composition, source, conventional cell volume [Å³]
"Tb2SnS5 (Pbam, 16 atoms per cell, single crystal, 293 K, single-crystal X-ray diffraction)", experimental, 330.3
"KAlO2 (Pbca, Z = 16, diffraction)", experimental, 918.6
"Pr3Fe5O12 (Ia-3d, Z = 8, 293 K, diffraction)", experimental, 2034
"Fe2B (I4/mcm, Z = 4)", experimental, 110.9
"PbSeO4 (P21/c, 24 atoms per cell, diffraction)", experimental, 358.8
"ZrN (rock salt, Fm-3m, 8 atoms per cell)", experimental, 97.97
"MgB2 (AlB2 type, P6/mmm, Z = 1)", experimental, 28.84
"CuInP2Se6 (P-31c, Z = 2, powder, X-ray diffraction)", experimental, 473.9
"CdH9C4N3O6 (R-3c, hexagonal axes, 138 atoms per cell, 150 K, diffraction)", experimental, 1424
"Na10Be4Si4O17 (P-43m, Z = 1)", experimental, 386
"Al2NiO4 (Fd-3m, 56 atoms per cell, powder X-ray diffraction)", experimental, 521.2
"Pu31Rh20 (I4/mcm, 204 atoms per cell, diffraction)", experimental, 4531
"ZrS2 (hexagonal, P-3m1, 3 atoms per cell)", experimental, 69.01
"USn3 (AuCu3 type, Pm-3m, 4 atoms per cell, given as U-U distance)", experimental, 99.25
"TiFe (Pm-3m, 2 atoms per cell, diffraction)", experimental, 26.36
"CdTeMoO6 (P-421m, Z = 2, 293 K, diffraction)", experimental, 253.3